DFT results

Q: What does HSE06 give for K2Dy(CO3)(PO4) in P21/m (remark: 4f levels left out)?
A: The theoretical Eg is 6.23 eV.

Task: estimate the PBEsol result for SrCuP in P-6m2.
Answer: theoretical Eg 0.00 eV

Task: estimate the GW (G0W0 from HSE06) result for AlAsO4 in F-43m.
Answer: theoretical Eg 8.68 eV

Task: estimate the HSEsol result for HfZr2Pt4Bi4 in I-42m.
Answer: theoretical Eg 0.57 eV

Q: What does PBEsol+DMFT give for hafnium titanium carbide (Hf2TiC3) in I4/mmm?
A: The theoretical Eg is 0.00 eV.

Experiment gives Ba2BiTaO6 (R-3) a band gap of 3.2 eV (film, 40 nm, optical absorption).
Q: What does r²SCANh give for Ba2BiTaO6 in C2/m?
A: The theoretical Eg is 3.49 eV.

Task: estimate the HSE06 result for cesium europium iodide (Cs2EuI4) in I4/mmm.
Answer: theoretical Eg 3.01 eV

Task: estimate the HSE06 result for Be15SnGe16P32 in P-4.
Answer: theoretical Eg 0.00 eV

Task: estimate the HSE06 result for Cs2Li2B2P4O15 in P-1.
Answer: theoretical Eg 7.35 eV

Q: What does HSE06 give for barium yttrium bismuth oxide (Ba2YBiO6) in R-3?
A: The theoretical Eg is 3.99 eV.

Task: estimate the HSE06 result for La4RhBr5 in C2/m.
Answer: theoretical Eg 0.00 eV

Measurements on bulk TaRh (phase not stated) find a band gap of 0 eV (a metal, no gap).
Task: estimate the HSE06 result for the (001) face of TaRh intermetallic in P2/m (4.5 Å film).
Answer: theoretical Eg 0.00 eV